composition	volume of the conventional unit cell (measured) [Å³]
C10H10BrNS (P-1, Z = 2, 153 K, diffraction)	507.7
AlH15N5Cl3 (Pnma, 96 atoms per cell, diffraction)	944.9
CsAuI4O12 (C2, Z = 2, 293 K, diffraction)	617.6
Rb3Ti3Te11 (P21/c, 68 atoms per cell, 153 K, diffraction)	2347
Mn(BiTe2)2 (R-3m, hexagonal axes, 21 atoms per cell, 10 K, neutron powder diffraction)	654.1
Sr3Sn5 (Cmcm, 32 atoms per cell, structure refinement)	995.9
LiMnP (LiMnP type, P4/nmm, 6 atoms per cell)	101.8
Sm25Ni49P33 (P-6m2, 107 atoms per cell, diffraction)	1638
YbMnO3 (hexagonal, LuMnO3 type, P63cm, Z = 6, 298 K, cooled from 1100 °C, X-ray diffraction)	362.8
IrPb (B8, P63/mmc, Z = 2)	76.66
Au2Pb (cubic Laves phase, Fd-3m, 24 atoms per cell, 300 K, powder X-ray diffraction)	495.1
Dy3InN (cubic, Pm-3m, 5 atoms per cell)	109.6